DFT results

Calculations on orthorhombic CuAu₂Zn₆ (space group Immm, No. 71) with DFT (r2SCAN) yield a main component Vzz of the EFG tensor at Cu of 3.03 ×10²¹ V/m², a Cu-site field-gradient asymmetry parameter of 0.32, a size of the Cu NMR quadrupolar coupling CQ of 16.1 MHz and a position of the highest-frequency peak in the copper NQR spectrum of 8.19 MHz.
Calculations on monoclinic CaGa₆Se₁₀ (space group C2, No. 5) with r2SCAN+rVV10 yield a main component Vzz of the EFG tensor at Ca of -1.65 ×10²¹ V/m², a Ca-site field-gradient asymmetry parameter of 0.51, a size of the Ca NMR quadrupolar coupling CQ of 1.63 MHz and a position of the highest-frequency peak in the calcium NQR spectrum of 0.341 MHz.
With r2SCAN+U, we obtain for Rb2Fe(SO4)2·6H2O (space group P21/c) a main component Vzz of the EFG tensor at S of -0.70 ×10²¹ V/m², a S-site field-gradient asymmetry parameter of 0.48, a size of the S NMR quadrupolar coupling CQ of 1.18 MHz and a position of the highest-frequency peak in the sulfur NQR spectrum of 0.612 MHz.
With DFT (r2SCAN), we obtain for orthorhombic Pb₂BiF₁₁ (space group Ibam, No. 72) a main component Vzz of the EFG tensor at Pb of -11.1 ×10²¹ V/m², a Pb-site field-gradient asymmetry parameter of 0.68, a main component Vzz of the EFG tensor at Bi of 7.38 ×10²¹ V/m², a Bi-site field-gradient asymmetry parameter of 0.41, a size of the Bi NMR quadrupolar coupling CQ of 75.3 MHz and a position of the highest-frequency peak in the bismuth NQR spectrum of 12.4 MHz.
Calculations on α-Ga₂O₃ (space group R-3c, No. 167) with DFT (r2SCAN) yield a main component Vzz of the EFG tensor at Ga of 2.62 ×10²¹ V/m², a Ga-site field-gradient asymmetry parameter of 0.00, a size of the Ga NMR quadrupolar coupling CQ of 10.8 MHz, a position of the highest-frequency peak in the gallium NQR spectrum of 5.41 MHz, a main component Vzz of the EFG tensor at O of -5.18 ×10²¹ V/m² and an O-site field-gradient asymmetry parameter of 0.61. In experiments on Ga2O3 (C2/m), the quadrupole coupling is 17.4 MHz (for Ga, for ⁶⁹Ga at the four-coordinate site, the larger coupling, by solid-state NMR, on a powder).
Calculations on orthorhombic La₃SnTe₂ (space group Immm, No. 71) with r2SCAN+rVV10 yield a main component Vzz of the EFG tensor at Sn of 3.66 ×10²¹ V/m², a Sn-site field-gradient asymmetry parameter of 0.69, a main component Vzz of the EFG tensor at Te of -2.11 ×10²¹ V/m² and a Te-site field-gradient asymmetry parameter of 0.75.
Calculations on orthorhombic HfNbB₄ (space group Immm, No. 71) with DFT (r2SCAN) yield a main component Vzz of the EFG tensor at Hf of 10.4 ×10²¹ V/m², a Hf-site field-gradient asymmetry parameter of 0.04, a size of the Hf NMR quadrupolar coupling CQ of 845 MHz, a position of the highest-frequency peak in the hafnium NQR spectrum of 181 MHz, a main component Vzz of the EFG tensor at Nb of 4.26 ×10²¹ V/m² and a Nb-site field-gradient asymmetry parameter of 0.18.
Calculations on monoclinic Ag₂WTe₄O₁₂ (space group C2/c, No. 15) with DFT (r2SCAN) yield a main component Vzz of the EFG tensor at Ag of 6.68 ×10²¹ V/m², an Ag-site field-gradient asymmetry parameter of 0.33, a main component Vzz of the EFG tensor at W of -9.62 ×10²¹ V/m² and a W-site field-gradient asymmetry parameter of 0.64.